| compound | space group | system | theory | remark | result | experiment |
|---|---|---|---|---|---|---|
| trigonal InGaAlN3 (indium gallium aluminum nitride) | No. 156 | - | PBEsol | - | lowest optical phonon at the zone centre (negative if imaginary) 92.23 cm⁻¹ | - |
| V2FeH6 | Fm-3m | - | r2SCAN | - | largest atomic moment 2.05 μB; magnetisation 1.21 T; size of the spin polarisation at Fermi level 99 %; lead of parallel spins over the best other order 79 meV per magnetic atom | - |
| rhombohedral Li3BiSe3 (lithium bismuth selenide) | No. 161 | - | r2SCAN+rVV10 | - | calculated band gap 2.43 eV | - |
| cubic SrSi2 (strontium silicide) | No. 212 | - | r2SCAN+rVV10 | - | volume 23.1 Å³/atom | volume = 23.26 Å³/atom (diffraction) |
| WZ InP | - | under uniaxial strain of +3.6% in the [0001] direction | LDA | - | energy relative to the unstrained cell 11.83 meV/atom; uniaxial stress, positive in tension 4.226 GPa | - |
| SnC | P-6m2 | - | MACE-MPA-0 (machine-learned potential) | - | energy relative to the P63mc structure 803.9 meV/atom | - |
| Ba3CrN3 | P63/m | wavelength: 633, thickness: 10 | r2SCAN+rVV10 | - | share of sunlight that a flat surface absorbs 75 %; share of daylight that a film 10 nm thick passes 59 %; width of the hyperbolic range of photon energy 0.34 eV | - |
| rhombohedral intermetallic CuZn | No. 166 | (10-10) surface, 6.0 Å slab | WC | doubtful: it includes the strain energy of another functional's geometry | surface energy 1.74 J/m2 | - |
| trigonal Al5 As1 O9 | No. 147 | - | r2SCAN+rVV10 | - | formation energy -3.02 eV/atom | - |
| rhombohedral Y2ScAlN4 (yttrium scandium aluminum nitride) | No. 166 | - | PBEsol | - | bulk modulus 192 GPa | - |
| rhombohedral Ag1 I2 La1 Se1 | No. 166 | - | r2SCAN+rVV10 | - | formation energy -1.33 eV/atom | - |
| LiCuSbO4 | Imma | - | r2SCAN | - | density 5.33 g/cm³; energy above competing phases 37 meV/atom; cohesive energy 4.27 eV/atom | - |